Simulation summary

- CdAg2GeS4 (Pna21): r2SCAN main component V_zz of the EFG tensor at Cd -3.15 ×10²¹ V/m², asymmetry parameter of the electric field gradient at Cd 0.96, main component V_zz of the EFG tensor at Ge 0.52 ×10²¹ V/m², asymmetry parameter of the electric field gradient at Ge 0.51, modulus of the germanium nuclear quadrupole coupling e²Qq/h 2.47 MHz, max. NQR freq. (Ge) 0.403 MHz
- a-Si–B–Al–O (21.4 at.% Si, 9.3 at.% B, 5 at.% Al and 64.3 at.% O): r²SCAN+rVV10 (remark: a learned potential made the glass) constant-volume specific heat (harmonic approximation, 500 K) 1.02 J/(g K), constant-volume specific heat (harmonic approximation, 600 K) 1.10 J/(g K)
- Zr3Ni8In (R3m): r2SCAN nearest-neighbour Ni–Ni distance 2.41 angstrom, shortest Zr–Ni bond length 2.78 angstrom, shortest Ni–In bond length 2.83 angstrom
- pyrite-type SiN2: r2SCAN incompressibility 352 GPa; vs measured: bulk modulus 354 GPa
- C18H20Cl6N2O2Pt (P-1): r²SCAN+rVV10 elastic stiffness C11 20.4 GPa, elastic stiffness C12 9.1 GPa, elastic stiffness C13 8.8 GPa, elastic stiffness C22 17.8 GPa, elastic stiffness C23 11.5 GPa, elastic stiffness C33 38.5 GPa
- Cs3BS3 (P21/c): HSE06 calculated minimum direct band gap 3.53 eV, calculated E_g (with SOC) 3.51 eV
- SnPdY (P-62m): r2SCAN wavenumber of the lowest-lying optical phonon at the Brillouin zone centre (negative if imaginary) 93.65 1/cm
- BaVSi2O7 (Cmcm), at 300 K: r²SCAN+U lattice thermal conductivity κ_L of an individual 100 nm crystallite along the a axis 5.5 W m⁻¹ K⁻¹, b-axis κ_ph within one 100 nm crystallite 2.2 W m⁻¹ K⁻¹, lattice contribution to the thermal conductivity along c within one grain of size 100 nm 5.4 W m⁻¹ K⁻¹
- hexagonal InGaO3(0001) grown on monoclinic SrBiO3(011): r²SCAN+rVV10 ideal work of separation 1.62 J m-2, d_min (film–substrate) 1.81 angstrom, interface dipole potential 1.12 eV
- CuAg (Pmmn): EAM (force field) incompressibility 111 GPa
- ordered Sr0.5Ca2.5Mg (Immm): r2SCAN elastic stiffness C44 13.6 GPa, elastic stiffness C55 8.1 GPa, elastic stiffness C66 9.1 GPa
- BiLaO4 (P21/c), for T = 600 K: r2SCAN wavenumber below which vibrational modes carry 50% of the heat current 50 1/cm, wavenumber below which vibrational modes carry 90% of the heat current 138 1/cm
- natisite-type TiNa2GeO5, temperature: 300: Boltzmann equation in PET-MAD, on a structure that the potential relaxed and DFT didn't average phonon linewidth-to-frequency ratio at 300 K from the Boltzmann transport equation with a machine-learned interatomic potential 8.45 %
- ZrCs4O4 (P21/c), for T = 300 K: r²SCAN+rVV10 cubic force at classical thermal amplitudes (% of harmonic) 21, four-phonon percentage of the total scattering rate of heat-carrying phonons 17, percentage contribution of tunneling to thermal conductivity 46
- CdLi2SiS2Se2 (Cc): vdW-DF-C09 reciprocal of the direction-averaged inverse hole effective mass 0.874 m_0
- Zn4MgSr (P6/mmm): r2SCAN electrical resistivity at 300 K 10.1 μΩ cm
- Cu9S8 (Fm-3m): r2SCAN density of states at the Fermi energy 0.97 per eV per atom
- CoFe3S4 (I-42m): LDA calculated bandgap energy 0.00 eV
- Sn5Se6 (C2/m), (131) surface: r2SCAN surface energy σ 0.19 J m-2
- Cr2N (dichromium nitride) (P-31m), for T = 600 K: r2SCAN cubic force at classical thermal amplitudes (% of harmonic) 26, four-phonon percentage of the total scattering rate of heat-carrying phonons 25, percentage contribution of tunneling to thermal conductivity 3
- CuTmGe (P63/mmc), Sc as a dilute alloying solute: r2SCAN (remark: it replaces Tm) ΔH_sol at saturation 0.25 eV, misfit volume ΔV -4.2 Å³ per solute atom
- TiMnTeO6 (P-31c), for T = 600 K: r²SCAN+U lattice heat conductivity 2.8 W m⁻¹ K⁻¹, k_L (no isotope scattering) 2.8 W m⁻¹ K⁻¹, κ_L at 100 nm grain size 2.4 W m⁻¹ K⁻¹, lattice thermal diffusivity α_L 0.87 mm²/s, volumetric heat capacity at constant volume 3.25 MJ/(m³ K), heat-capacity-weighted anharmonic phonon linewidth as a percentage of frequency 4.5
- Ag (silver) (Im-3m): r2SCAN L* (CIELAB colour) 99, CIELAB a* -1, CIELAB yellow-blue coordinate b* 2, CIELAB chroma C* 3
- Cu6GaO8 (Fm-3m): r2SCAN modulus of the gallium nuclear quadrupole coupling e²Qq/h 19.0 MHz, max. NQR freq. (Ga) 10.3 MHz, main component V_zz of the EFG tensor at O -8.78 ×10²¹ V/m², asymmetry parameter of the electric field gradient at O 0.44, modulus of the oxygen nuclear quadrupole coupling e²Qq/h 5.43 MHz, max. NQR freq. (O) 1.57 MHz
- Al2InN2As (Cm), S-for-N substitution (S_N) (site 1 of 4), substituted fraction x = 1/12: PET-OMAD-S (machine-learned potential) ΔE_sub -0.20 eV
- Ga4PdLa (Cmcm): r2SCAN density of states at the Fermi energy 0.30 per eV per atom
- KAs2F7 (P21/c): r²SCAN+rVV10 n(F 2p) per atom summed over filled states 5.6, occupied F 2p band center relative to the valence band maximum -3.47 eV
- InRu2Sc8 (Imm2): r2SCAN shortest Sc–Ru bond length 2.55 angstrom, shortest Sc–In bond length 2.85 angstrom
- AgRhSr2 (Amm2): r2SCAN average QTAIM atomic volume of Sr 21.7 Å3, average QTAIM atomic volume of Rh 36.2 Å3, average QTAIM atomic volume of Ag 33.0 Å3
- orthorhombic zinc germanium nitride, neutral vacancy on the Ge sublattice (V_Ge), at the Ge-rich extreme: r2SCAN (remark: ends as N on Ge's site beside a vacancy of N) change in net magnetic moment 0.0 Bohr magnetons
- AuScGe (P63mc), uniaxial strain ε = -0.5% along [11-20]: MACE-MPA-0 (machine-learned potential) V/N 18.8 Å3/atom; vs measured: unstrained AuScGe (P63mc): volume 18.34 Å³/atom (diffraction)
- SrMg2InSn2 (P-3m1): r2SCAN Im ε_inter at ħω = 0.5 eV 31, Im ε_inter at ħω = 0.75 eV 25, Im ε_inter at ħω = 1 eV 27, Im ε_inter at ħω = 1.25 eV 32, Im ε_inter at ħω = 1.5 eV 35, Im ε_inter at ħω = 2 eV 34